Calculated properties

* nevskite (BiSe) (P-3m1), electrons: HSE06+SOC Seebeck coefficient at 300 K and a carrier concentration of 1e+18 cm⁻³ -25 μV K⁻¹, Seebeck coefficient at 300 K and a carrier concentration of 1e+19 cm⁻³ -32 μV K⁻¹, Seebeck coefficient at 300 K and a carrier concentration of 1e+20 cm⁻³ -56 μV K⁻¹
* CsCuI2Cl6 (#2): r2SCAN+rVV10 enthalpy of formation -0.83 eV atom⁻¹
* FeVO4 (C2/m): r2SCAN+U maximum local magnetic moment 3.89 μB, net magnetization 0.00 T, min(E_non-FM) − EFM -112 meV per magnetic atom; vs experiment: FeVO4 (P-1): ordered moment 4.51 μB (for Fe, the largest of three sites, along the ellipse's major axis, at 2 K, by neutron diffraction)
* C12H12N10NiO4S2 (#2): r2SCAN+rVV10 me* at 26° from [110] 3.5 m_0, electron effective mass me* (14° off the b-axis) 14 m_0
* Eu5Sn3S12 (Pmc21): HSE06 theoretical energy gap for one spin direction 1.73 eV
* ordered Hf0.5Zr0.5O2 (#119): HSE06 theoretical direct band gap 5.737 eV
* cobalt zirconium sulfide (CoZr3S6) (#8): r2SCAN (remark: the magnetic order is undecided) maximum local magnetic moment 1.39 μB, Fermi-level spin polarization magnitude 93 %
* ZnTe(110) grown on InAs(110): r2SCAN+rVV10 Ev(ZnTe) - Ev(InAs) -0.01 eV